Measurements on HgSe (F-43m) find a shear modulus of 14.8 GPa (isotropic average of measured elastic constants). Calculations on zinc-blende mercuric selenide (space group F-43m) with r2SCAN+rVV10 yield a shear modulus of 12 GPa and a Young's modulus of 35 GPa.